- La21Mn8Bi7C12 (Fm-3m, 192 atoms per cell, 295 K, diffraction): volume of the unit cell (lab-measured) 4580 Å³
- Cr2As (P4/nmm, 6 atoms per cell, diffraction): volume of the unit cell (lab-measured) 81.86 Å³
- Sn (bct, I41/amd, 4 atoms per cell, 293 K): volume of the unit cell (lab-measured) 108.1 Å³
- In2Pt (Fm-3m, 12 atoms per cell, diffraction): volume of the unit cell (lab-measured) 256.4 Å³
- YVO4 (I41/amd, 24 atoms per cell, X-ray powder diffraction): volume of the unit cell (lab-measured) 318.8 Å³
- ErMg (Pm-3m, 2 atoms per cell, powder, diffraction): volume of the unit cell (lab-measured) 52.19 Å³
- Ce(Sb3Ru)4 (Im-3, Z = 2): volume of the unit cell (lab-measured) 797.1 Å³
- CsC (Pnma, Z = 8): volume of the unit cell (lab-measured) 495.2 Å³